Simulation summary

| crystal | symmetry | case | theory | remark | volume per atom [Å^3/atom] | experimental value |
|---|---|---|---|---|---|---|
| Cu3Sn | Pm-3m | - | vdW-DF3-opt1 | - | 14.0 | Cu3Sn (Cmcm): volume = 14.27 Å³/atom (293 K, diffraction) |
| AlZr2Si2 | Immm | - | r2SCAN | - | 17.2 | - |
| CuSiS2Se | C2/m | +1.2% equibiaxial strain in (001) | rev-vdW-DF2 | - | 20.9 | - |
| K2Fr2OBrCl | I4mm | - | HSE06 | - | 36.6 | - |
| cadmium orthosilicate | I-42d | - | CAM-B3LYP+SOC | - | 13.9 | - |
| AuTa | P4/nmm | - | PET-OMAD-S (machine-learned potential) | - | 17.2 | - |
| Ta2SiTe4 | P2_1/c | - | r2SCAN+rVV10 | - | 26.0 | - |
| MnTa2O6 | P42/mnm | - | r2SCAN+U | - | 11.8 | MnTa2O6 (Pbcn): volume = 11.71 Å³/atom (diffraction) |
| Ru3NiAl4 | Cmmm | - | r2SCAN | - | 12.9 | - |
| L12 Ir3V | - | 9 GPa | CHGNet 0.3.0 (machine-learned potential) | - | 13.7 | Ir3V (Pm-3m) at ambient pressure: volume = 13.85 Å³/atom (diffraction) |
| Au2RhMg | P4/mmm | - | r2SCAN | - | 16.1 | - |
| BiPO4 | Cmcm | - | r2SCAN | - | 14.3 | BiPO4 (P21/m): volume = 13.44 Å³/atom (diffraction) |
| Al3SrGe2 | P-3m1 | - | r2SCAN | - | 22.2 | - |
| SrAg5 | F-43m | - | OFR2 | - | 20.2 | SrAg5 (P6/mmm): volume = 21.29 Å³/atom (diffraction) |
| CaRbH2F | P4/mmm | - | r2SCAN+D4 | - | 17.9 | - |
| Yb2Sn2O7 | Fd-3m | - | r2SCAN | - | 12.5 | - |
| Cd5MgTe6 | Cm | - | MACE-MPA-0 (machine-learned potential) | - | 36.5 | - |
| Ba2CuGa7 | P4mm | - | r2SCAN | - | 21.8 | - |
| ZnK2RbCsAs2 | R3m | - | HSE06 | - | 41.0 | - |
| CuAu3 | I4/mmm | - | WC | - | 16.1 | CuAu3 (Pm-3m): volume = 17.07 Å³/atom (diffraction) |
| Bi3Pd12Mn | Im-3m | - | r2SCAN | - | 16.6 | - |
| WAg | P4/nmm | - | LDA | - | 16.0 | - |
| Li2Rb2TeSe | Imma | uniaxial strain ε = -1% along [001] | PBEsol | - | 28.5 | - |
| RuLaBa2O6 | P-1 | 16 GPa | r2SCAN+D3(BJ)-ATM | not the ground state | 14.1 | RuLaBa2O6 (P-1) at ambient pressure: volume = 15.59 Å³/atom (diffraction) |